First-principles data

When MgGa2GeN4 (space group I-42m) is calculated with HSE06, the calculated minimum direct energy gap is 3.40 eV.
When Cl₂INbO (space group C2) is calculated with HSE06, the calculated minimum direct energy gap is 2.14 eV, the calculated SOC-corrected band gap is 2.04 eV and the calculated smallest direct gap including spin–orbit coupling (SOC) is 2.05 eV.
We ran HSE06 on CaF₆LuNa (space group P3) and found that its calculated minimum direct energy gap is 9.82 eV and its calculated SOC-corrected band gap is 9.80 eV.
We ran HSE06 on Sc₂SnTe₄ (space group C2/m) and found that its calculated minimum direct energy gap is 0.99 eV, its calculated SOC-corrected band gap is 0.27 eV and its calculated smallest direct gap including spin–orbit coupling (SOC) is 0.91 eV.
When LaBe2B2O6F (space group Pmn21) is calculated with r2SCAN+rVV10, the calculated minimum direct energy gap is 5.06 eV.
When InS (space group C2/m) is calculated with HSE06, the calculated minimum direct energy gap is 2.29 eV and the calculated SOC-corrected band gap is 1.77 eV. When InS (Pnnm) is measured, the smallest direct gap is 2.44 eV (single crystal, 300 K, optical measurements) and the band gap is 1.9 eV (single crystal, 300 K, optical measurements).
When C₆CoN₆NaRb₂ (space group P2₁/c) is calculated with HSE06, the calculated minimum direct energy gap is 6.87 eV and the calculated SOC-corrected band gap is 6.84 eV.
We ran r2SCAN+rVV10 on C₁₆H₁₆ClNO₂S₂ (space group Pc) and found that its calculated minimum direct energy gap is 2.18 eV.
When FH₅In₃O₈Tl (space group Pmn2₁) is calculated with HSE06+D3, the calculated minimum direct energy gap is 2.52 eV, the calculated SOC-corrected band gap is 2.50 eV, the crystallographic density D_x is 6.20 g/cm³ and the energy above the lowest-energy combination of other phases is 17 meV/atom.
When F₆MoY (space group R3̄) is calculated with HSE06, the calculated minimum direct energy gap is 4.48 eV.
We ran HSE06 on Mg2SnO4 (space group Pbam) and found that its calculated minimum direct energy gap is 4.75 eV, its calculated SOC-corrected band gap is 4.70 eV and its calculated smallest direct gap including spin–orbit coupling (SOC) is 4.75 eV.
When YWO4Br (space group C2/m) is calculated with HSE06, the calculated minimum direct energy gap is 3.73 eV, the calculated SOC-corrected band gap is 3.31 eV and the calculated smallest direct gap including spin–orbit coupling (SOC) is 3.67 eV.